Crystal; Symmetry; System; expt.; Method; Result
alpha-quartz GeO2; P3121; +3% biaxial strain in the (0001) plane; "unstrained GeO2 (P42/mnm): electronic permittivity = 4.1 (in the basal plane); unstrained GeO2 (crystalline, 4-coordinated Ge, P3121): refractive index = 1.708 (at 589 nm, mean over crystal directions if anisotropic); unstrained GeO2 (hexagonal, P3121): size of the birefringence = 0.04"; r²SCAN; "lowest ω_opt(Γ) (< 0 if imaginary) 110.2 1/cm; average high-frequency dielectric constant 2.875; mean long-wavelength refractive index 1.696; Δn (n_e − n_o) 0.010"
Cd3SeTe2; Pmm2; -; -; GGA-PBEsol; "lowest ω_opt(Γ) (< 0 if imaginary) 26.06 1/cm; average κ_L at room temperature 3.809 W/mK; mean phonon thermal conductivity κ_ph at room temperature, excluding phonon-isotope scattering 3.842 W/mK"